DFT results

PBEsol predicts that Hf2ZrNbN4 (P4mm, tetragonal) has a volume of 11.3 Å³ per atom.
r2SCAN+rVV10 gives K4La3PrS8 (R-3m, rhombohedral) a volume of 28.5 Å³ per atom.
HISS gives rock salt SnTe (Fm-3m, cubic) (uniaxially strained by -2.25% along [001]) a volume of 31.8 Å³ per atom. As measured, unstrained SnTe (Fm-3m) has a volume of 31.45 Å³/atom (diffraction).
PBEsol predicts that MoRhAl (I4mm) has a volume of 14.0 Å³ per atom.
PET-OMat-S (machine-learned potential) gives Sn4PbSe5 (I4/m, tetragonal) a volume of 28.3 Å³ per atom.
r2SCAN predicts that Zn2O (R-3m) has a volume of 12.9 Å³ per atom.
r2SCAN+rVV10 predicts that KLi11B2P2(PO4)4 (Imm2, orthorhombic) has a volume of 11.8 Å³ per atom.
r2SCAN gives BaPbF6 (R-3, rhombohedral) a volume of 15.1 Å³ per atom. When BaPbF6 (R-3m) is measured, the volume is 15.08 Å³/atom (diffraction).
r2SCAN predicts that Sr2Al2O5 (Pbca, orthorhombic) has a volume of 13.7 Å³ per atom.
GFN1-xTB (tight binding) gives GeSi2 (Imma, orthorhombic) (at 6 GPa) a volume of 21.3 Å³ per atom.
PET-OMat-S (machine-learned potential) predicts that Ni2PdSn4 (R-3m, rhombohedral) has a volume of 19.6 Å³ per atom.
MS-PBEl gives Pt4Cu (I4/m, tetragonal) a volume of 14.3 Å³ per atom.
r2SCAN gives Ba8Au2Ga (Cm, monoclinic) a volume of 48.4 Å³ per atom.
r2SCAN predicts that Ba6Pt2AgAu (R3, rhombohedral) has a volume of 42.1 Å³ per atom.
PET-MAD-S 1.6 (machine-learned potential) gives V3P (Pm-3n, cubic) a volume of 12.1 Å³ per atom.
r2SCAN predicts that Zr3Co4Ge4 (Immm, orthorhombic) (biaxial ε_∥ = -2.4%, (001) plane) has a volume of 14.3 Å³ per atom.
LDA gives CaAu2AgZn2 (P-3m1) (-3% biaxial strain in the (0001) plane) a volume of 17.6 Å³ per atom.
r2SCAN predicts that a randomly mixed alloy of SrW0.1Mo0.9O4 (I41/a, tetragonal) has a volume of 14.6 Å³ per atom.
PET-OMAD-S (machine-learned potential) gives SrMg6Al2 (P4/mmm, tetragonal) (biaxial ε_∥ = +1.5%, (001) plane) a volume of 24.1 Å³ per atom.
HSE06 gives SnP3 (Pmm2) a volume of 18.9 Å³ per atom. As measured, SnP3 (R-3m) has a volume of 20.65 Å³/atom (diffraction).
HSE06 gives MgHg3Se3Te (Amm2, orthorhombic) a volume of 30.1 Å³ per atom.
r2SCAN predicts that Mg2SnSiO6 (R3, rhombohedral) has a volume of 9.9 Å³ per atom.
SevenNet-l3i5 (machine-learned potential) predicts that Nb2V2CN3 (P3m1) has a volume of 10.1 Å³ per atom.
r2SCAN predicts that SrNi12B6 (R-3m, rhombohedral) has a volume of 10.1 Å³ per atom. In experiments on it, the volume is 10.42 Å³/atom (diffraction).
r2SCAN predicts that YCo2AlC (Cmcm, orthorhombic) has a volume of 13.6 Å³ per atom.
vdW-DF-cx gives InSiSe3 (P-31m, trigonal) a volume of 24.6 Å³ per atom.
r2SCAN gives BiNiTe (P213) a volume of 22.6 Å³ per atom.
PBEsol predicts that BaGe3O4 (P-62c, hexagonal) (biaxial ε_∥ = +2.4%, (10-10) plane) has a volume of 17.0 Å³ per atom.
r2SCAN predicts that Cs2Tl2PtO6 (C2/m, monoclinic) has a volume of 18.3 Å³ per atom.
PBEsol predicts that Sc5Sb3PSe (Cm, monoclinic) has a volume of 22.2 Å³ per atom.
r2SCAN gives CsMgBeBr5 (P1, triclinic) a volume of 33.6 Å³ per atom.
r2SCAN gives Nd3ThN4 (Cmmm, orthorhombic) a volume of 17.2 Å³ per atom.